Simulation summary

Calculations on PdSbPo [P2_13, No. 198] with r2SCAN+rVV10 yield a formation energy of -0.30 eV/atom.
With HSE, we obtain for lanthanum orthoantimonate [C2/c, No. 15] a calculated band gap of 4.27 eV.
With r2SCAN+rVV10, we obtain for Mg9Se8I2 [R-3m, No. 166] a density of 4.34 g/cm³, an energy above competing phases of 11 meV/atom and a cohesive energy of 3.57 eV/atom.
Calculations on sodium orthoniobate [P-43m, No. 215] with r²SCAN yield a density of 2.97 g/cm³, an energy above competing phases of 78 meV/atom and a cohesive energy of 4.99 eV/atom. In experiments on Na3NbO4 (monoclinic, C2/m), the density is 3.84 g/cm³.
Calculations on MgCNi3 [Pm-3m, No. 221] (12 GPa) with DFT-LDA yield a density of states within about 0.2 eV of the Fermi level of 0.823 states/eV per atom.
Calculations on the lanthanum nickel silicide LaNiSi3 [I4mm, No. 107] with r²SCAN yield a shear modulus of 72 GPa and a Young's modulus of 180 GPa.
With r²SCAN, we obtain for Sr2GeP4 [I-42d] (gap: G0W0, wavelength: 808, thickness: 500) a calculated Kane energy of the transition across the least direct gap of 0.00 eV.
Calculations on ScNi intermetallic [Pm-3m, No. 221] (12 GPa) with GGA-PBEsol yield a density of states within about 0.2 eV of the Fermi level of 0.598 states/eV per atom, a mean Fermi velocity of 6.430 10⁵ m/s, a shear modulus (Hill average) of 60.19 GPa, a Young's modulus (Hill average) of 161.0 GPa, an elastic constant C11 of 234.1 GPa and an elastic constant C12 of 130.8 GPa.
Calculations on the gold scandium chloride AuScCl4 [C2/m, No. 12] (1.5 GPa) with PET-MAD-S 1.6+D3(BJ) (machine-learned potential) yield a volume of 23.1 Å³/atom.
With r2SCAN+rVV10, we obtain for kesterite-type CZTSe a volume of 22.8 Å³/atom. Measurements on Cu2ZnSnSe4 (I-42m) find a volume of 22.93 Å³/atom (diffraction).
Calculations on double perovskite Ca2CoReO6 with r2SCAN+U yield a formation energy of -2.43 eV/atom.
With the learned potential PET-MAD, at its own relaxed structure and not DFT's, we obtain for the calcium copper actinium oxide CaCuAc2O6 [P2_1/c, No. 14] a volume, as a learned potential alone relaxes it of 13.78 Å³ per atom, a formation energy, as a learned potential alone relaxes it of -2.609 eV per atom and an energy above rivals, as a learned potential alone relaxes it of 114 meV per atom.
With DFT-LDA, we obtain for the strontium copper oxide Sr2CuO4 [I4/mmm, No. 139] a lattice constant a of 3.791 Å, a lattice constant c of 12.01 Å, a density of 5.827 g/cm³, a mean distance to the nearest neighbour of 2.042 Å and a shortest distance between two atoms of 1.889 Å. Experimentally, Sr2CuO4 (I4/mmm) has a = 3.795, c = 12.507 Å (oxygen content 4-δ).
Calculations on LiIn3 intermetallic [I4/mmm, No. 139] with r²SCAN yield a width of the hyperbolic range of photon energy of 0.00 eV, a chroma C* of 1, a lightness L* of 93, a redness a* of 0.00, a yellowness b* of 1 and a least plasma energy over polarisations of 8.07 eV.
Calculations on In2AlP2Sb [I-4m2] with PET-MAD-S 1.6 (machine-learned potential) yield an elastic constant C44 of 35.55 GPa, a Poisson's ratio (Hill average) of 0.297, a Vickers hardness (empirical estimate) of 4.335 GPa, a longitudinal speed of sound in a polycrystal of 4.654 km/s, a transverse speed of sound in a polycrystal of 2.499 km/s and an elastic Debye temperature of 278.6 K.
With DFT-LDA, we obtain for the scandium yttrium aluminum nitride ScY2AlN4 [Cmmm, No. 65] (remark: without LO-TO splitting) a highest zone-center phonon of 683 cm-1.